Calculated properties

Sc(SH)S in Cmc2<sub>1</sub>; vdW-DF3-opt2; net magnetic moment μ 0.0 μB/atom
KTiI<sub>3</sub> (potassium titanium iodide) in P1; r2SCAN+U+rVV10; net magnetic moment μ 0.0 μB/atom
intermetallic Y<sub>10</sub>RuAg<sub>3</sub> in P6<sub>3</sub>/mmc; r2SCAN; net magnetic moment μ 0.0 μB/atom
DyFeRuSiC in Amm2; r2SCAN (remark: 4f moments left out); net magnetic moment μ 0.0 μB/atom
antifluorite Rb<sub>2</sub>Te in Fm-3m; r2SCAN+rVV10; net magnetic moment μ 0.0 μB/atom
intermetallic PtNi<sub>8</sub>(100) surface in I4/mmm, 15.0 Å thick layer; HSEsol (remark: doubtful: the cells may be in different spin or electronic states, so their differences needn't come from the stated change); net magnetic moment μ 0.8 μB/atom
LaFe<sub>2</sub>Si<sub>2</sub> (lanthanum iron silicide) in I4/mmm; PBEsol; net magnetic moment μ 0.0 μB/atom
Na<sub>2</sub>Ti<sub>2</sub>As<sub>2</sub>O in I4/mmm; LDA; net magnetic moment μ 0.0 μB/atom
L10 CoPt in P4/mmm; r2SCAN; net magnetic moment μ 1.2 μB/atom; vs experiment: net moment 1.2 μB/atom
FeCoAs<sub>6</sub> (iron cobalt arsenide) in C2/m; r2SCAN; net magnetic moment μ 0.0 μB/atom
intermetallic CrPdNi<sub>4</sub> in F-43m; PBEsol (remark: not the ground state); net magnetic moment μ 0.3 μB/atom
intermetallic NbIrTiAl in F-43m, constrained to the NbIrCuAl lattice; HISS; net magnetic moment μ 0.8 μB/atom